With r²SCAN, we obtain for cubic Ti$_2$Rh$_6$B in #225 a lattice parameter a of 7.835 Å, a D$_{calc}$ of 9.997 g cm⁻³, an average nearest-neighbor distance of 2.189 Å and a separation of the closest pair of atoms of 2.023 Å. When it is measured, a = 7.819 Å (single crystal, single-crystal structure refinement).
Calculations on tetragonal Hf$_4$Ni$_3$As$_8$ in #115 with r²SCAN yield a reflectance at 450 nm of 52 %, a reflectance at 550 nm of 55 %, a reflectance at 633 nm of 58 % and a reflectance at 650 nm of 58 %.
With r²SCAN, we obtain for PdCuGa2 in P4/mmm a D$_{calc}$ of 9.199 g cm⁻³, an average nearest-neighbor distance of 2.642 Å, a lattice parameter a of 4.078 Å, a unit-cell parameter c of 3.359 Å and an average distance from the Ga site to its 12 nearest neighbors of 2.722 Å.
Calculations on rhombohedral Rb$_3$Y$_3$ThTe$_8$ in #166 with r2SCAN+rVV10 yield an E_above_hull of 8 meV atom⁻¹, an E$_{coh}$ per atom of 4.40 eV/atom, a D$_{calc}$ of 5.01 g cm⁻³ and a spin-orbit-corrected formation energy per atom of -1.598 eV/atom.